| Crystal | Symmetry | Case | Functional | Remark | Result | observed |
|---|---|---|---|---|---|---|
| Pd3AuBi2Sb6 | R-3 | - | r²SCAN | - | colour parameter L* 84; CIELAB a* (+ red, − green) 0.00; b* coordinate in CIELAB colour space -2; CIELAB chroma C* 2 | - |
| NaLiTa2S4 | P-3m1 | -1.5% isotropic strain within the (0001) plane | LDA+SOC | without LO-TO splitting | highest optical phonon frequency at Γ 443 cm-1 | - |
| Ti2IrPd | P4/mmm | - | r²SCAN | - | C11 339 GPa; C12 108 GPa; C13 145 GPa; C33 301 GPa; C44 80.0 GPa; C66 49.3 GPa | - |
| SrIn2Se4 | Fddd | - | HSEsol | - | net spin moment 0.00 μB per atom | - |
| NiAl5 | I4/mcm | - | r²SCAN | - | mean Bader atomic volume of nickel 27.6 Å^3; mean Bader atomic volume of aluminum 13.1 Å^3 | - |
| MgV5O12 | P1 | - | r2SCAN+U and HSE06 | signs depend on the cell's orientation | e11 coefficient -0.07 C m⁻²; e12 coefficient -0.18 C m⁻²; e13 coefficient -0.07 C m⁻²; e14 coefficient -0.05 C m⁻²; e15 coefficient 0.17 C m⁻²; e16 coefficient -0.10 C m⁻² | - |
| Li3ScB2O6 | P21/c | - | r²SCAN | - | calculated widest gap in the density of states around E_F 5.278 eV; calculated energy separation between the highest filled and lowest empty states 5.278 eV | - |
| CsYInTe3 | P21/m | - | r2SCAN+rVV10 | - | density of states at the Fermi level 0.37 per eV per atom | - |
| HoNiSb | F-43m | - | r²SCAN | - | average volume per atom 20.7 Å³ per atom | volume 20.74 Å³/atom (diffraction) |
| Cu6GaO8 | Fm-3m | - | r²SCAN | - | average spin moment per Cu atom including induced moments 0.70 μ_B | - |
| Ba4Ga2O | P21/m | - | r2SCAN+rVV10 | elastically unstable | density ρ 4.65 g/cc | - |
| LaCoGa3 | I4mm | - | PBEsol | - | min. optical phonon freq. at Γ (imag. as negative) 70.60 cm-1; ab-plane electron-phonon resistivity at room temperature 41.37 μΩ cm; phonon-limited resistivity along the c axis at room temperature 68.86 μΩ cm; dimensionless electron–phonon coupling λ_el-ph 0.737; electronic mean free path at room temperature 3.010 nm | - |
| five-layered modulated Ni2MnGa martensite | C2/m | - | r²SCAN | - | average volume per atom 12.0 Å³ per atom | - |
| ZnGaAsS | R3m | sulfur antisite on the arsenic site (S_As) | r2SCAN with HSE06 band edges | - | ε(+/0) − E_v 1.90 eV; E_c − ε(+/0) 0.02 eV | - |
| NiRh2Se4(1 0 0) | C2/m | Ni-terminated, with 2 Se beneath | r²SCAN | - | work function φ 4.30 eV | - |
| CrAs2 | Pnnm | - | N12-SX | not the ground state | maximum local spin moment 1.939 μ_B | - |
| Pb3Zn2SeTe4 | R3m | same cell size and shape as Hg3Zn2SeTe4 | r²SCAN | - | min. optical phonon freq. at Γ (imag. as negative) -35.66 cm-1 | - |
| Mo3N2 | R-3m | - | r²SCAN | - | bulk modulus K 340 GPa | - |
| ZnBeGe2N4 | I-4 | beryllium antisite on the germanium site (Be_Ge), Wyckoff 2b, (x, y, z) = (0, 0, 0.5) | r2SCAN with HSE06 band edges | - | ε(−/2−) − E_v 1.64 eV; E_c − ε(−/2−) 2.18 eV | - |
| TlCeFeS3 | Cmcm | - | r2SCAN+rVV10 | - | net spin moment 0.00 μB per atom | - |
| Hf2PS2 | R-3m | - | rVV10 | without LO-TO splitting | highest optical phonon frequency at Γ 372 cm-1 | - |
| SnBi2Se4 bilayer | - | - | r2SCAN+rVV10 | this method failed a lab check: work of separation | work of separation 0.302 J/m2 | - |
| KAuPSe3 | C2/m | +2.4% [100] uniaxial strain | ωB97X | - | calculated E_g 6.51 eV | unstrained KAuPSe3 (C2/m): band gap 1.93 eV (powder, 295 K, diffuse reflectance absorption edge) |
| FeNpI6 | P-31m | - | r2SCAN+U+rVV10 | - | average electron effective mass 8.80 m_0 | - |
| hcp Ho | P63/mmc | - | MS2 | 4f moments left out | spin magnetic moment of Ho 0.00 μ_B | ordered moment 9.7 μB (for Ho, approximate, conical spin arrangement about c axis, neutron diffraction) |
| K2Na2P4O12·2H2O | P-1 | - | r²SCAN | - | m_h* (4° from b) 29 m_0 | - |
| La6Zn2O6Te2Se3 | Imm2 | - | r²SCAN | - | shear elastic modulus 38 GPa; Young's modulus 97 GPa | - |
| molybdenite (MoS2) | P63/mmc | rhenium on the molybdenum site (Re_Mo) | HSE06 | the donor level of Re_Mo is probably too deep | total magnetic moment in charge state +1 0 μ_B; total magnetic moment in charge state 0 1 μ_B | - |
| Ag6SeSF2 | P1 | - | HSE06 + SOC | - | largest principal value of the undoped σ/τ tensor at 900 K 0.0038 ×10¹⁸ per Ω m s; undoped σ/τ along the second-best conducting axis at 900 K 0.0030 ×10¹⁸ per Ω m s; relaxation-time-normalized conductivity at 900 K (undoped, third-highest principal value) 0.0010 ×10¹⁸ per Ω m s | - |
| WS2(0001) on CaMg2N2(0001) | - | - | r2SCAN+rVV10 | - | work of separation 0.521 J/m2; smallest cross-interface atomic separation 2.84 Å; potential step due to the interface dipole 0.995 eV | - |
| Pb2CaSnTe4 | P2/m | - | PBEsol | doubtful | average electron effective mass 0.12 m_0 | - |
| AgCoO3 | P-1 | - | r2SCAN+U | - | mean Bader atomic volume of silver 13.3 Å^3; mean Bader atomic volume of cobalt 7.2 Å^3; mean Bader atomic volume of oxygen 10.8 Å^3 | - |